First-principles data

1. ScNi6As4 (space group P-6m2): r2SCAN nearest neighbours (Ni–As) 2.28 Å, nearest neighbours (Sc–As) 2.83 Å
2. AgAu₂SiTe₄ (space group I-42m): r²SCAN+rVV10 formation energy -0.01 eV per atom
3. zinc-blende SrO (space group F-43m): WC (remark: doubtful: it includes the strain energy of another functional's geometry) energy relative to the rocksalt structure 186.2 meV/atom
4. Cd2SeTe (space group P-4m2), -2.25% uniaxial strain along [001], other dimensions held: PBEsol theoretical band gap 0.44 eV
5. HfPt₃ (space group Pm-3m), on the lattice of VPt3: PBEsol (remark: without LO-TO splitting) highest zone-center phonon frequency 210 cm⁻¹
6. Cu2BeGe2Si3As8 (space group P-4): HSE06 volume 20.7 Å³ per atom
7. SrInFeF₆ (space group P3m1), on the lattice of BaInFeF6: PBEsol lowest optical phonon at the zone centre (negative if imaginary) -105.1 cm⁻¹
8. B1 BaSe: r²SCAN+rVV10 volume 36.1 Å³ per atom [measured: volume = 35.94 Å³/atom (diffraction)]
9. HfTiTe₄ (space group P2/m): r²SCAN+rVV10 theoretical band gap 0.00 eV
10. Na₂Li₄Co₂O₅ (space group Pmn2₁): r²SCAN+U density 3.06 g/cm³, energy above competing phases 79 meV/atom
11. InGaP₂(112) [zincblende (110)]/Ga₂AsP(112) [zincblende (110)] junction, lattice match 2: r²SCAN+rVV10 (remark: not checked against measurements) valence offset (film less substrate) -0.13 eV, conduction offset (film less substrate) -0.14 eV
12. rhombohedral BiAlO3 (space group R3c): r2SCAN density 8.49 g/cm³, energy above competing phases 52 meV/atom, cohesive energy 5.13 eV/atom [measured: density = 8.201 g/cm³ (perovskite, from unit-cell volume)]
13. PbGaO(BO₃) (space group Pnma): r²SCANh formation energy -2.10 eV per atom
14. Tl₂HgO₂ (space group P2₁/c): r²SCAN+rVV10 theoretical least direct gap 1.57 eV, theoretical band gap with spin-orbit coupling 1.44 eV
15. cubic SrTiO₃, Tiᵢ: HSE06 (remark: The perfect crystal gains by a distortion that a defect or a carrier set off in the larger supercell, so it is probably unstable at 0 K, and these numbers are for the undistorted form) zero phonon line (hole capture at charge +3) 2.53 eV, relaxation energy (hole capture at charge +3) 0.93 eV, mean phonon energy (hole capture at charge +3) 61 meV, lower bound on the Huang Rhys factor (hole capture at charge +3) 15.2, classical barrier to nonradiative capture (hole capture at charge +3) 0.69 eV, emission peak if radiative (hole capture at charge +3) 1.60 eV
16. Y₆Cu₅Al (space group Cmmm): r2SCAN formation energy -0.25 eV per atom
17. Pr₁₂AlGe₈Si₃ (space group Amm2): HSE06 (remark: 4f levels left out) theoretical band gap 0.00 eV
18. TiTc(100) on TiN(100): r²SCAN+rVV10 work of separation 5.30 J/m², shortest distance across 2.05 Å, contact potential 1.34 eV
19. SnGeO3 (space group C2/c), at 300 K: r2SCAN lattice thermal conductivity 2.9 W/(m K), isotopically pure lattice thermal conductivity 2.9 W/(m K), lattice thermal conductivity in 100 nm grains 2.3 W/(m K), lattice thermal diffusivity 1.3 mm²/s, isochoric heat capacity 2.22 MJ/(m³ K), heat capacity weighted anharmonic linewidth percent of frequency 4.6
20. Pd7SnSb2Te2 (space group I4/mmm): r2SCAN nearest neighbours (Pd–Sb) 2.60 Å, nearest neighbours (Pd–Te) 2.69 Å, nearest neighbours (Pd–Sn) 2.82 Å
21. Cs2P2S6 (space group Immm), temperature: 900, bands: hse06, doping: 19: r²SCAN's bands fitted to HSE06's (with spin-orbit coupling) band gap of the bands used, in HSE06 with spin-orbit coupling, negative for an overlap 2.91 eV
22. Cs₂ZnOs(CN)₆ (space group Fm-3m): r2SCAN mean Bader charge (Cs) 0.92 e, mean Bader charge (Zn) 1.44 e, mean Bader charge (Os) 1.21 e, mean Bader charge (C) 0.77 e, mean Bader charge (N) -1.52 e
23. Mo₂S₂SeTe (space group P3m1): r²SCAN+rVV10 formation energy -0.53 eV per atom
24. Rb2Si2O5 (space group C2/c), electrons: HSE06+SOC Seebeck coefficient at 300 K (doping 1e+18 per cm³) -397 μV/K, Seebeck coefficient at 300 K (doping 1e+19 per cm³) -208 μV/K
25. CuSiO₃ (space group Pmma): PBEsol+U strongest infrared line 915 cm-1, strongest infrared line's intensity 980 km/mol, total infrared intensity 3115 km/mol, highest polar longitudinal frequency 1055 cm-1
26. HfTi₃Nb (space group P-1): r2SCAN electrons per atom (filled shells, Hf 5d) 3.2, band centre from the Fermi level (filled shells, Hf 5d) -1.69 eV, electrons per atom (filled shells, Ti 3d) 2.9, band centre from the Fermi level (filled shells, Ti 3d) -1.30 eV, electrons per atom (filled shells, Nb 4d) 4.4, band centre from the Fermi level (filled shells, Nb 4d) -1.67 eV
27. ZrTiI₄ (space group Cm), nanosheet, 1 layer: TM surface electron affinity 3.87 eV
28. Y3Pd2Ge3 (space group Cmcm): r2SCAN electrons per atom (filled shells, Y 4d) 2.0, band centre from the Fermi level (filled shells, Y 4d) -2.51 eV, electrons per atom (filled shells, Pd 4d) 9.2, band centre from the Fermi level (filled shells, Pd 4d) -3.62 eV, electrons per atom (filled shells, Ge 4s) 1.4, band centre from the Fermi level (filled shells, Ge 4s) -8.87 eV
29. KHg₂AlS₄ (space group I222), at 1.5 GPa: PBEsol lowest optical phonon at the zone centre (negative if imaginary) 40.66 cm⁻¹, mean electronic relative permittivity 6.192, long-wavelength refractive index (mean over directions) 2.488
30. YPdCu (space group C2/m): r2SCAN formation energy -0.59 eV per atom
31. Sc₂CoZn (space group P4/mmm): r2SCAN (remark: metallic, and in good metals electrons carry most of the heat) bulk over shear modulus 1.66, longitudinal sound speed 5.53 km/s, transverse sound speed 3.19 km/s, mean sound speed 3.55 km/s, Debye temperature 409 K, minimum lattice thermal conductivity 1.0 W/(m K)
32. 2H delafossite AgAlO₂, O 1s: HSE06 binding energy from the valence band top 527.90 eV